First-principles data

[r2SCAN+rVV10] SnY8As3Te4 [R-3m, No. 166]: interband ε2 (0.5 eV) = 3.6, interband ε2 (0.75 eV) = 1.7, interband ε2 (1 eV) = 2.7, interband ε2 (1.25 eV) = 3.4, interband ε2 (1.5 eV) = 6.0, interband ε2 (2 eV) = 6.6
[DFT (LDA)] Cu2PbSe2Te [Imm2]: density of states within about 0.2 eV of the Fermi level = 0.607 states/eV per atom
[DFT-r2SCAN] cubic mercuric fluoride: volume = 14.2 Å³/atom; vs measured: volume 14.17 Å³/atom (diffraction)
[r2SCAN+D3(BJ)] C7H5NO5 [P-1, No. 2], +1.5% biaxial strain parallel to (001), zero out-of-plane strain (remark: doubtful): hole mass (harmonic mean over directions) = 3.956 m_e
[r2SCAN+D4] CdSb2I2 [R-3m, No. 166]: density = 5.53 g/cm³
[DFT-r2SCAN] BaCuScSeS2 [Cmcm], (100) surface, ending in BaCuScSeS2 over BaCuScSeS2, from the bulk band edges: surface electron affinity = 2.95 eV
[r2SCAN+rVV10] Cu(100) on Na2HgO2(001) (remark: this method failed a lab check: work of separation): work of separation = 0.469 J/m²
[DFT-r2SCAN] Sn2GeS3 [C2/c, No. 15], fixed Sn2GeSe3 cell: mean distance to the nearest neighbour = 2.625 Å, mean distance from the S site to its 6 nearest neighbours = 2.958 Å
[r2SCAN+rVV10 with HSE06 band edges] BS2 (boron disulfide) [P21/c, No. 14], chlorine replacing sulfur (ClS), 4e Wyckoff site, (x, y, z) = (0.24, 0.03, 0.27): transition level above valence band (+1/0) = 0.88 eV, transition level below conduction band (+1/0) = 2.38 eV, transition level above valence band (0/-1) = 1.66 eV, transition level below conduction band (0/-1) = 1.61 eV
[DFT-HSE06] AgYSe2 [P212121, No. 19], hydrogen at an interstitial site (H(i)): transition level above valence band (+1/-1) = 1.18 eV, transition level below conduction band (+1/-1) = 0.87 eV
[DFT-HSE06] AlLuZnSe4 [I-4, No. 82], at a pressure of 2 GPa: onset of strong absorption (10 per μm) = 3.553 eV, reflectance at 589 nm = 25.53 %, refractive index at 589 nm = 3.043, extinction coefficient at 589 nm = 0.000, refractive index at 193 nm = 2.204, extinction coefficient at 193 nm = 2.264
[HSE06 + spin-orbit coupling] Ba2Ca2BiSbS [I4mm]: undoped Seebeck coefficient (a, 900 K) = -30 μV/K, undoped Seebeck coefficient (c, 300 K) = -886 μV/K, undoped Seebeck coefficient (c, 600 K) = -304 μV/K, undoped Seebeck coefficient (c, 900 K) = -34 μV/K